Calculated properties

DFT-PBEsol predicts that the (100) surface of ZrSe2 in Pca21 (13.3 Å film) has a surface electron affinity (EA) of 3.32 eV. When ZrSe2 (P-3m1) is measured, the surface electron affinity is 5.02 eV ((001) face, photoemission threshold minus known band gap). DFT-r2SCAN predicts that a (100)-oriented orthorhombic PbSrO₃ surface (top layer 2 O, then SrO, from the bulk band edges) has a surface electron affinity (EA) of 5.66 eV. DFT-HSE06 gives a (001)-oriented HgCuAgSiS₄ surface in I4̄, #82 (top layer Cu (out of AgCu), then 2 S, from the bulk band edges) a surface electron affinity (EA) of 4.30 eV. DFT-HSE06 predicts that a 2D sheet of CrSCl (two layers, parallel, Cl over Cl) (remark: doubtful) has an electron affinity (EA) of 5.50 eV.